Simulation summary

crystal; symmetry; functional; atomic volume [A^3/atom]; measured
Co2YB2; I4/mmm; LDA; 11.1; volume 11.84 Å³/atom (diffraction)
MnLiP2O7; P2_1; r2SCAN+U; 11.8; volume 11.58 Å³/atom (diffraction)
TcLaO2N; P2_12_12_1; r2SCAN; 12.6; -
TcPt3B; P3m1; r2SCAN; 13.5; -